Table 4. First ionization energy of some elements
Element	IE (eV)
Ga	6.00
Ge	7.90
As	9.79
Se	9.75